| Compound | Space group | Theory | Remark | B0 [GPa] | lab value |
|---|---|---|---|---|---|
| tetragonal ZrAg₅Ga | P4/mmm | SevenNet-0 (machine-learned potential) | - | 85 | - |
| cubic TiW | Fd-3m | r2SCAN | - | 180 | - |
| rhombohedral Mg₃TaRh₄ | R-3m | PET-MAD-S 1.6 (machine-learned potential) | - | 142 | - |
| LuOs3B2 | P6/mmm | r2SCAN | - | 280 | - |
| tetragonal Ti₂Be₂Ga | P4/mbm | r2SCAN | - | 132 | - |
| monoclinic ZrS₃ | P2₁/m | r²SCAN+rVV10 | - | 43 | - |
| monoclinic Ta₂Se₂S | P2₁/m | r2SCAN | - | 81 | - |
| Y2AgSb4 | P-4m2 | r²SCAN+rVV10 | - | 70 | - |
| hexagonal NdIrIn | P-62m | r2SCAN | - | 111 | - |
| orthorhombic Cu₄In₂SnBi | Pmm2 | MACE-MPA-0 (machine-learned potential) | - | 65 | - |
| monoclinic C₁₂H₈MnN₂O₄ | C2/c | r²SCAN+rVV10 | - | 25 | - |
| FeCu3 | P4/mmm | PET-OMat-S (machine-learned potential) | doubtful | 131 | - |
| tetragonal RbSrBi | P4/nmm | PBEsol | - | 15 | - |
| triclinic Zn₆Se₂Te₃S | P1 | r2SCAN | - | 58 | - |
| orthorhombic Li₂HgSiS₂Se₂ | Fmm2 | PBEsol | - | 40 | - |
| orthorhombic ZnPbP₁₄ | Pnma | r2SCAN | - | 30 | - |
| LiZrRhPb | F-43m | LDA | - | 137 | - |
| Cu5Al3F24 | P2/m | r²SCAN+U | - | 69 | - |
| tetragonal CeCoIn₅ | P4/mmm | r2SCAN | - | 65 | bulk modulus = 72.8 GPa |
| monoclinic K₂Ti₂O₅ | C2/m | r2SCAN | - | 69 | - |
| tetragonal YNbSn | P4/nmm | r2SCAN | - | 95 | - |
| monoclinic Sr₂AuAl | P2₁/m | r2SCAN | - | 35 | - |
| Co2NiSn | P4/mmm | GAM | doubtful | 135 | - |
| Ba2Zr3VF20 | P1 | r2SCAN | - | 43 | - |